Computed values

Within r²SCAN with HSE06 band edges, Ir3Ta on amorphous SiO2 (remark: a learned potential made the glass; doubtful) is found to have a p-type Schottky barrier of 4.491 eV.
intermetallic TiTa$_2$Mo$_3$ (No. 35) was studied in hybrid DFT (HSE06), where its average volume per atom equals 16.4 Å³ per atom.
palmierite-type Ba$_3$Nb$_2$O$_8$ was studied in DFT (r2SCAN), where its average volume per atom equals 17.4 Å³ per atom. Experiment gives Ba3Nb2O8 (R-3m) a volume of 17.29 Å³/atom (diffraction).
zirconium lead arsenide (Zr$_5$Pb$_3$As) (No. 193) was studied in DFT (r2SCAN), where its plasma frequency ω$_p$ equals 2.71 eV, its Fermi velocity v$_F$ (rms) equals 3.78 ×10⁵ m/s, its ρλ equals 26.3 ×10⁻¹⁶ Ω m², its smallest principal plasma frequency equals 2.36 eV, its plasma frequency along the direction where it is highest equals 3.29 eV and its ρ × λ (best axis) equals 18.6 ×10⁻¹⁶ Ω m².
intermetallic BaGa$_3$ (No. 194) was studied in DFT (r2SCAN), where its ratio of absorption cross-section to particle volume for a small sphere suspended in water at wavelengths of 400 to 700 nm equals 12 μm²/μm³ and its ratio of absorption cross-section to particle volume for a small sphere suspended in water at wavelengths of 700 to 1350 nm equals 4.7 μm²/μm³.
Within r²SCAN+rVV10, Fr$_2$GeAs$_2$ (No. 72) is found to have a Ge 4s orbital occupancy per atom of 1.3, a germanium 4s band centre (filled states only, valence band top at zero) of -9.05 eV, a Ge 4p orbital occupancy per atom of 2.5, an As 4s orbital occupancy per atom of 1.7, an arsenic 4s band centre (filled states only, valence band top at zero) of -9.93 eV and an As 4p orbital occupancy per atom of 4.0.
Within r²SCAN+rVV10 with HSE06 band edges, BaF2(111) on a Cs2PtCl6(111) substrate is found to have a valence band offset E$_v$(BaF$_2$) − E$_v$(Cs$_2$PtCl$_6$) of -1.51 eV and a conduction band offset E$_c$(BaF$_2$) − E$_c$(Cs$_2$PtCl$_6$) of 4.17 eV.
Within DFT (PBEsol), Y3AlC (Pm-3m) (remark: doubtful: the k-mesh, or the interpolation on it, may be too coarse) is found to have a mean coefficient of linear thermal expansion at T = 300 K of 7.128 ×10⁻⁶ K⁻¹ and an overall Grueneisen parameter (T = 300 K) of 1.081.